r2SCAN + spin-orbit coupling predicts that holes in Li4Ta3NbO12 in R3 has a S (900 K, doping 1e+18 cm⁻³) of 895 uV/K, a S (900 K, doping 1e+19 cm⁻³) of 696 uV/K, a S (900 K, doping 1e+20 cm⁻³) of 498 uV/K and a S (900 K, doping 1e+21 cm⁻³) of 302 uV/K. DFT-r2SCAN gives Ti8NiPd3 in P4/mmm a product of resistivity and electron mean free path along the least favourable axis of 19.9 ×10⁻¹⁶ Ω m². r2SCAN+U predicts that F₃Fe₄O₅ in P1, no. 1 has an elastic constant C24 of -1.1 GPa, an elastic constant C25 of -0.6 GPa, an elastic constant C26 of 0.9 GPa, an elastic constant C34 of -1.3 GPa, an elastic constant C35 of -55.9 GPa and an elastic constant C36 of -0.4 GPa. revPBE+D3 predicts that magnesium thiogallate (MgGa₂S₄) in C2/c, no. 15 has an ε_inf of 5.80. DFT-HSE06 gives Tl2VF6 in C2/m a calculated minimum vertical gap between the valence and conduction bands of 3.12 eV and a calculated band gap in the presence of spin-orbit coupling of 3.05 eV. DFT-r2SCAN predicts that GeHf₂O₈Zr in I4̄2m, no. 121 has an ωLO,max of 795 cm^-1. DFT-r2SCAN gives BiLaPt₁₀ in Pmmm, no. 47 a La 5d partial density of states at the Fermi level per eV per La atom of 0.20, a La 4f partial density of states at the Fermi level per eV per La atom of 0.059, a Pt 5d partial density of states at the Fermi level per eV per Pt atom of 0.61, a Bi 6s partial density of states at the Fermi level per eV per Bi atom of 0.010 and a Bi 6p partial density of states at the Fermi level per eV per Bi atom of 0.49. r2SCAN+rVV10 gives Pt(111)/1L-PdS₂ (remark: the sheet didn't stay whole) a work of separation without relaxation of 1.672 J/m², a sheet-to-surface distance of 2.165 angstrom, a WF of the contact of 5.836 eV and a vacuum level shift on adding the 2D layer of -0.801 eV. r2SCAN+rVV10 with HSE06 band edges predicts that the V_Te defect in stannite Cu₂SiTe₄Zn (in the growth regime where the defect forms most readily) (remark: further charges may be stable) has a formation energy in the 0 charge state with the Fermi level at the valence band maximum of 2.51 eV, a formation energy in the -2 charge state with the Fermi level at the valence band maximum of 4.08 eV, a formation energy in the -3 charge state with the Fermi level at the valence band maximum of 5.56 eV and a formation energy in the -4 charge state with the Fermi level at the valence band maximum of 6.95 eV. r2SCAN+U+rVV10 predicts that CrFO in Cmcm, no. 63 has a main component Vzz of the EFG tensor at Cr of 1.32 ×10²¹ V/m², an EFG asymmetry (Cr) of 0.12, an abs(CQ) for Cr of 4.79 MHz, a highest NQR transition frequency for Cr of 2.40 MHz, a main component Vzz of the EFG tensor at O of 1.95 ×10²¹ V/m² and an EFG asymmetry (O) of 0.79. r2SCAN+rVV10 predicts that monoclinic Bi₂O₃(010) covered by hexagonal LaCu₂(0001) has a shortest interatomic distance across the interface of 2.26 angstrom and an interfacial dipole shift of -0.50 eV. DFT-r2SCAN gives Cu₆Si₂Zr in P4/mmm, no. 123 a volume-specific absorption cross-section σ_abs/V of a small sphere in H₂O (400–700 nm) of 17 μm²/μm³ and a volume-specific absorption cross-section σ_abs/V of a small sphere in H₂O (700–1350 nm) of 4.6 μm²/μm³. r2SCAN+U+rVV10 gives AgCl₅MnTl in P1̄, no. 2 a magnetization M of 0.00 μ_B/atom. DFT-r2SCAN gives Cu5FeS4 in Pm a calculated band-gap energy of 0.00 eV. Experiment gives Cu5FeS4 (Pbca) a band gap of 1.0 eV. r2SCAN+rVV10 with HSE06 band edges gives Bi(0001) on Li2O(110) (antifluorite structure) an Ec − EF at the interface of 4.08 eV. DFT-r2SCAN predicts that LaMgRh in Pnma, no. 62 has a D(EF) of 0.51 per eV per atom. DFT-r2SCAN gives the (110) surface of BaBiO3 in Pm-3m (ending in half a plane of O over BaBiO) a surface energy of 0.51 J/m². DFT-HSE06 gives tin monosulfide (SnS) in P2₁/m, no. 11 an atomic volume of 24.8 Å³/atom. Experimentally, SnS (Pnma) has a volume of 24.54 Å³/atom (diffraction). r2SCAN+rVV10 with HSE06 band edges gives Ag(100)/1L-GaTe (remark: this method failed a lab check: a barrier's change between two contacts, against spectra) an Ec − EF at the interface of 0.465 eV and an EF − Ev at the interface of 1.66 eV. DFT-r2SCAN gives MnFeRu2 in Imm2 a 3d orbital population per Mn atom (occupied states) of 5.6, a band center ε_3d − EF of occupied Mn states of -2.78 eV, a 3d orbital population per Fe atom (occupied states) of 6.6, a band center ε_3d − EF of occupied Fe states of -3.06 eV, a 4d orbital population per Ru atom (occupied states) of 7.4 and a band center ε_4d − EF of occupied Ru states of -2.86 eV. sX-LDA gives FInN in C2/m, no. 12 (remark: doubtful: it relaxed to a cell whose proportions differ from the given one's by over 8%) an atomic volume of 20.0 Å³/atom. DFT-r2SCAN predicts that LaZn₃ in Pmmn, no. 59 has a CIELAB lightness L* of 81, a CIE a* of -1, a CIELAB b* (+ yellow, − blue) of 0.00 and a colour coordinate C* (CIELAB) of 1. DFT-r2SCAN predicts that C₂N₂Nb₃W in P3m1, no. 156 has a density ρ of 9.967 g/cm3, an average nearest-neighbour interatomic distance of 2.177 angstrom, an a-axis length of 2.989 angstrom, a c-axis lattice parameter of 11.08 angstrom and an avg. NN distance at the W site (6 neighbors) of 2.177 angstrom. DFT-r2SCAN gives Ni6AsTe2 in I4mm a plasma frequency ωp of 4.02 eV, an rms band velocity at the Fermi level of 3.95 ×10⁵ m/s, a product of resistivity and mean free path of 12.3 ×10⁻¹⁶ Ω m², a smallest intraband plasma frequency of 1.93 eV, a largest intraband plasma frequency of 4.73 eV and a ρ0λ along the best axis of 8.93 ×10⁻¹⁶ Ω m². DFT-PBEsol predicts that FeRhCoSi in F-43m (+2% uniaxial strain along [001]) has a minimum optical phonon frequency ω_min at the Γ point (imaginary modes negative) of 105.2 cm^-1. r2SCAN+rVV10 gives a-Zr₀.₈Mg₀.₁₂Sr₀.₀₈O₁.₆₄₃N₀.₁₀₅ (remark: a learned potential made the glass) a density ρ of 5.282 g/cm3, a Young's modulus of elasticity of 131 GPa, a mean coordination of the cations of 6.33, an avg. bond length of 2.175 angstrom and a formation energy of -3.44 eV per atom. DFT-r2SCAN gives CaRu₃V₂ in P4/mmm, no. 123 (remark: metallic, and in good metals electrons carry most of the heat) a ratio of bulk to shear moduli (K/G) of 2.03, a speed of longitudinal sound waves of 5.56 km/s, a sound velocity vT (shear mode) of 3.03 km/s, an average sound speed v_avg of 3.38 km/s, a Debye temperature of 404 K and a minimum lattice thermal conductivity of 1.0 W m-1 K-1. DFT-HSE06 predicts that the P_Si defect in β-silicon nitride has a transition level ε(+1/-1) measured from the VBM of 4.06 eV, a transition level ε(+1/-1) measured down from the CBM of 1.71 eV, a transition level ε(-1/-3) measured from the VBM of 5.02 eV and a transition level ε(-1/-3) measured down from the CBM of 0.74 eV. r2SCAN+rVV10 predicts that recoil-free γ-ray resonance absorption by antimony-121 in La₄SSb₂Te in Imma, no. 74 has a mean IS (vs. InSb) of 1.17 mm/s. DFT-r2SCAN gives Y4Ga2O9 in P21/c a formation energy from the elements of -3.28 eV per atom. DFT-PBEsol gives WC-type ruthenium monoboride (+3.6% biaxial strain in (112̄0), no Poisson relaxation) a minimum optical phonon frequency ω_min at the Γ point (imaginary modes negative) of 459.0 cm^-1. r2SCAN + spin-orbit coupling gives Na2InCl5 in Cmcm a valence-band spin splitting of 0.00 meV, a valence-band spin-splitting coefficient α of 0.00 eV Å, a SOC-induced conduction-band spin splitting of 0.00 meV and a spin-splitting parameter α of the conduction band of 0.00 eV Å.